Simulation summary

hcp elemental ruthenium; PBEsol; average volume per atom 13.3 A^3/atom; vs expt.: volume 13.57 Å³/atom (diffraction)
Hf2SnH [I4/mcm]; PBEsol; formation enthalpy -0.49 eV per atom